First-principles data

LiPdGa$_2$ (Fm-3m) by DFT-LDA → mean density of states in a window of roughly ±0.2 eV centred on E$_F$ 0.209 states/eV per atom, ⟨v$_F$⟩ 11.11 10⁵ m/s
InAl2P2Sb (P3m1) by revTPSS → mean density of states in a window of roughly ±0.2 eV centred on E$_F$ 0.145 states/eV per atom
VTe2, sheet, two layers, turned 180°, Te over Te by PBE+D3(BJ) → mean density of states in a window of roughly ±0.2 eV centred on E$_F$ 0.632 states/eV per atom, degree of spin polarisation around E$_F$ -16.57 %, highest spin magnetic moment among all atomic sites 0.672 μB, interlayer binding energy of the bilayer 0.370 J m⁻²
TiRu$_2$Ta (P4/mmm) by GGA-PBEsol → mean density of states in a window of roughly ±0.2 eV centred on E$_F$ 0.838 states/eV per atom, ⟨v$_F$⟩ 3.403 10⁵ m/s, polycrystalline shear modulus in the Voigt-Reuss-Hill approximation 80.71 GPa, Young's modulus (Voigt–Reuss–Hill average) 218.9 GPa, C$_{11}$ 367.6 GPa, C$_{12}$ 175.2 GPa
HfNbC2 (P-3m1) by DFT-LDA → mean density of states in a window of roughly ±0.2 eV centred on E$_F$ 0.334 states/eV per atom, ⟨v$_F$⟩ 5.259 10⁵ m/s
HfZrTiN$_3$ (I4mm) by SCAN → mean density of states in a window of roughly ±0.2 eV centred on E$_F$ 0.334 states/eV per atom
YRh2 (Fd-3m) by r2SCAN+SOC → mean density of states in a window of roughly ±0.2 eV centred on E$_F$ 0.544 states/eV per atom
Mo$_2$SbP (P-6m2) by r²SCAN → mean density of states in a window of roughly ±0.2 eV centred on E$_F$ 0.553 states/eV per atom, ⟨v$_F$⟩ 4.985 10⁵ m/s, polycrystalline shear modulus in the Voigt-Reuss-Hill approximation 104.8 GPa, Young's modulus (Voigt–Reuss–Hill average) 264.6 GPa, C$_{11}$ 267.3 GPa, C$_{12}$ 104.0 GPa
Sb$_2$AlP$_3$ (I-4m2) by PBE+D3(BJ) → mean density of states in a window of roughly ±0.2 eV centred on E$_F$ 0.253 states/eV per atom
MnP-type IrSi (Pnma) by GGA-PBEsol → mean density of states in a window of roughly ±0.2 eV centred on E$_F$ 0.365 states/eV per atom
Al (Fm-3m), +1% uniaxial strain along [110], other dimensions held by r²SCAN → mean density of states in a window of roughly ±0.2 eV centred on E$_F$ 0.353 states/eV per atom, ⟨v$_F$⟩ 15.41 10⁵ m/s, direction-averaged Drude plasma frequency 12.37 eV, direction-averaged resistivity scaling figure of merit (ρ$_{0λ}$) 5.316 10⁻¹⁶ Ω m², strain energy E$_s$ 1.015 meV per atom, σ (uniaxial, tension positive) 1.735 GPa; vs observed: unstrained Al (Fm-3m): plasma energy = 14.76 eV (Drude parameter), product of resistivity and mean free path = 7.6 10⁻¹⁶ Ω m² (single crystal, by Fuchs' model, residual resistivity against thickness)
W$_2$MoGeSi$_5$ (Cm), ε$_{biax}$ = +3% in the (001) plane by r²SCAN → mean density of states in a window of roughly ±0.2 eV centred on E$_F$ 0.094 states/eV per atom, strain energy E$_s$ 39.43 meV per atom, mean in-plane stress σ$_∥$ (positive = tensile) 14.33 GPa
LiIrGa2 (Fm-3m), at 12 GPa by DFT-LDA → mean density of states in a window of roughly ±0.2 eV centred on E$_F$ 0.340 states/eV per atom, ⟨v$_F$⟩ 8.800 10⁵ m/s
TaNb$_2$WO$_8$ (Cmm2), (010) face, 10.5 Å thick film by GGA-PBEsol → mean density of states in a window of roughly ±0.2 eV centred on E$_F$ 0.400 states/eV per atom
yttrium nickel borocarbide (I4/mmm) by GGA-PBE → mean density of states in a window of roughly ±0.2 eV centred on E$_F$ 0.464 states/eV per atom
CuRh (P-3m1), constrained to the RuRh lattice by r²SCAN → mean density of states in a window of roughly ±0.2 eV centred on E$_F$ 1.162 states/eV per atom, ⟨v$_F$⟩ 3.225 10⁵ m/s, direction-averaged Drude plasma frequency 6.018 eV, bare in-plane plasma frequency ω$_p$,ab 6.297 eV, Drude plasma frequency for light polarized along c 5.417 eV, direction-averaged resistivity scaling figure of merit (ρ$_{0λ}$) 7.161 10⁻¹⁶ Ω m²
LuPd2Sn (Fm-3m) by optB88-vdW → mean density of states in a window of roughly ±0.2 eV centred on E$_F$ 0.462 states/eV per atom, ⟨v$_F$⟩ 5.764 10⁵ m/s, polycrystalline shear modulus in the Voigt-Reuss-Hill approximation 31.89 GPa, Young's modulus (Voigt–Reuss–Hill average) 87.71 GPa, C$_{11}$ 138.0 GPa, C$_{12}$ 106.7 GPa
palladium (Fm-3m), at 4 GPa by PBEsol+SOC → mean density of states in a window of roughly ±0.2 eV centred on E$_F$ 2.015 states/eV per atom, ⟨v$_F$⟩ 2.990 10⁵ m/s
TaSe2, sheet, two layers, turned 180°, Se over Se by GGA-PBE → mean density of states in a window of roughly ±0.2 eV centred on E$_F$ 0.797 states/eV per atom
B2 ScRu (Pm-3m) by GGA-PBEsol → mean density of states in a window of roughly ±0.2 eV centred on E$_F$ 0.958 states/eV per atom, ⟨v$_F$⟩ 5.121 10⁵ m/s, polycrystalline shear modulus in the Voigt-Reuss-Hill approximation 57.44 GPa, Young's modulus (Voigt–Reuss–Hill average) 153.6 GPa, C$_{11}$ 257.2 GPa, C$_{12}$ 106.9 GPa; vs observed: Young's modulus = 155 GPa (B2)
Zr$_2$RuC (P6$_3$/mmc) by AM05 → mean density of states in a window of roughly ±0.2 eV centred on E$_F$ 0.672 states/eV per atom
Ti3VCN3 (P4mm) by r2SCAN+SOC → mean density of states in a window of roughly ±0.2 eV centred on E$_F$ 0.480 states/eV per atom
MoCoRhCu (I-4m2) by GGA-PBEsol → mean density of states in a window of roughly ±0.2 eV centred on E$_F$ 0.832 states/eV per atom, ⟨v$_F$⟩ 3.025 10⁵ m/s, polycrystalline shear modulus in the Voigt-Reuss-Hill approximation 93.24 GPa, Young's modulus (Voigt–Reuss–Hill average) 249.8 GPa, C$_{11}$ 347.0 GPa, C$_{12}$ 249.3 GPa
Fe$_2$ZrSi$_2$ (I4/mmm) by DFT-LDA → mean density of states in a window of roughly ±0.2 eV centred on E$_F$ 0.772 states/eV per atom